Calculated properties

According to r²SCAN, monoclinic Hf4ON (P21/c, no. 14) has a Hf 5d PDOS per atom integrated over occupied states of 2.8, a mean energy of the filled hafnium 5d states measured from the Fermi level of -2.23 eV, an O 2p PDOS per atom integrated over occupied states of 4.8, a mean energy of the filled oxygen 2p states measured from the Fermi level of -7.37 eV, a N 2p PDOS per atom integrated over occupied states of 4.1 and a mean energy of the filled nitrogen 2p states measured from the Fermi level of -5.27 eV.

At the r²SCAN+rVV10 with HSE06 band edges level, P42/mnm GeO2(110) on P42/mnm TiO2(100), fit 4 shows a hole barrier from GeO2 into TiO2 of -1.72 eV and an electron barrier from TiO2 into GeO2 of -1.34 eV.

According to PBE+D3, trirutile CoSb2O6 (remark: D3 may have made this false) has a formation energy from the elements of -1.29 eV atom⁻¹.

According to r²SCAN, CaPd2Sb (R-3m) has a formation energy from the elements of -0.77 eV atom⁻¹.

At the r²SCAN+rVV10 level, Nb(110) on top of Ga2O3(100) (β-gallia structure) (remark: this method failed its lab check) shows an interfacial work of separation of 1.95 J m⁻², a work of adhesion (lesser of the work of separation and twice the metal surface energy) of 1.95 J m⁻² and a Young's contact angle of 102 °.

At the r²SCAN+U level, triclinic Li3V5O10 (P-1, no. 2) shows an electron effective mass m_e* at 13° to [1−11] of 3.5 m0, an electron effective mass m_e* at 21° to [1−1−1] of 4.4 m0 and an electron effective mass m_e* at 18° to [11−1] of 36 m0.

At the r²SCAN+rVV10 shifted to the HSE06 gap level, orthorhombic K2Ag2TiTe4 (C222, no. 21) shows a calculated onset–gap separation (E_onset − E_gap) of 0.48 eV, an E_onset (direct absorption, α = 10/μm) of 2.30 eV, an α_direct at λ = 589 nm of 2.7 per μm and an ideal solar conversion efficiency of a 0.5 micron thick PV cell without phonon-assisted absorption of 19.5 %.

According to GGA-PBEsol, rhombohedral Ba2LaNbO6 (R-3, no. 148) ((0001) biaxial strain, ε = +1.6%) has a mean atomic volume of 16.1 Å3/atom. Experimentally, unstrained Ba2LaNbO6 (C2/m) has a volume of 16.10 Å³/atom (diffraction).

According to r²SCAN, tetragonal LaYO2Te (I4mm, no. 107) has an in-plane (ab) electron effective mass of 2.4 m0.

According to rev-vdW-DF2, orthorhombic Cs2Cd3Te4 (Ibam, no. 72) has a formation energy from the elements of -0.71 eV atom⁻¹.

At the r²SCAN+rVV10 with HSE06 band edges level, a F-on-Te substitution (F(Te)) in 2H-WTe2 (optimal growth conditions for forming the defect) shows a defect formation energy E^f for a mid-gap Fermi level of 2.36 eV.

According to r²SCAN, hexagonal Mn3Ir (P63/mmc, no. 194) has a Mn root mean square displacement (1D RMSD) at 0 K of 0.042 Å and an Ir root mean square displacement (1D RMSD) at 0 K of 0.030 Å.

At the HSE06 + spin-orbit coupling level, free carriers (electrons) in monoclinic ordered GeSe0.5S1.5 (Cm, no. 8) shows a maximum power factor per unit relaxation time (PF/τ) at 300 K of 3.9 ×10¹⁰ W/(m K² s), a maximum power factor per unit relaxation time (PF/τ) at 600 K of 13 ×10¹⁰ W/(m K² s) and a maximum power factor per unit relaxation time (PF/τ) at 900 K of 25 ×10¹⁰ W/(m K² s).

According to rev-vdW-DF2+SOC, tetragonal MnRuSe2 (P-4m2, no. 115) has a calculated band gap of 0.00 eV.

At the r²SCAN level, orthorhombic MnZr2N3 (Immm, no. 71) shows an unscreened free-carrier plasma energy ħω_p of 3.11 eV, a lowest plasmon energy of 13.78 eV, a solar absorptivity of the opaque material of 58 %, a luminous transmittance of a 10 nm thick film of 34 % and an average interband dielectric loss factor ε″ over the 800–2500 nm band of 13.

At the GGA-PBEsol level, monoclinic ordered Mg0.25Cd0.5Zn0.25Te (Cm, no. 8) shows a CBM effective mass of 0.10 m0.

At the r²SCAN+rVV10 level, triclinic C16H32CoN2O16P4 (P-1, no. 2) shows a net magnetization of 0.04 μB per atom.

According to HSE, In substituting for Mg in Mg2Fe3P (R-3m) (25% In) (remark: not the ground state) has an electronic density of states near the Fermi level (within about 0.4 eV) of 0.376 states/eV per atom, a degree of spin polarisation around E_F of -34.55 %, a total spin magnetic moment of the cell of 14.14 Bohr magnetons and a maximum local spin moment of 2.650 Bohr magnetons.

According to r²SCAN+U, the (001) surface of BaMn2O3 (Immm) (ending in Mn over O, from the bulk band edges) has a surface IP of 3.76 eV.

According to r²SCAN, tetragonal Sc2OS2 (P4/nmm, no. 129) ((001) biaxial strain, ε = +3.6%) has a length of lattice vector a of 3.761 Å, a c lattice constant of 12.82 Å, a calculated density of 3.113 g/cm³, an average nearest-neighbor distance ⟨d_NN⟩ of 2.319 Å, a shortest S nearest-neighbour distance of 2.342 Å and a distance from sulfur to the furthest atom in its first coordination sphere of 2.748 Å.

According to r²SCAN, rhombohedral Ti8Nb6Al (R-3, no. 148) has a N(E_F) of 0.93 per eV per atom.

At the r²SCAN+rVV10 and r²SCAN level, monoclinic Ag2TeSe2S (Cc, no. 9) shows a frequency ω of the strongest infrared-active mode of 322 cm⁻¹, an absolute infrared intensity of the most intense band of 322 km/mol, a sum of infrared (IR) band intensities of 1323 km/mol and a highest infrared-active longitudinal optical mode frequency of 336 cm⁻¹.

According to r²SCAN, the (100) surface of YScS3 (Pnma) (ending in 2 S over Y, from the bulk band edges) has a CBM depth below vacuum of 3.94 eV.

According to r²SCAN with HSE06 band edges, the O vacancy (V(O)) in Zn2SiO4 phase II (optimal growth conditions for forming the defect) (remark: further charges may be stable) has a ΔE_f(q = +2) with the Fermi energy at the VBM of -3.63 eV, a ΔE_f(q = +1) with the Fermi energy at the VBM of -0.28 eV and a ΔE_f(q = 0) with the Fermi energy at the VBM of 1.99 eV.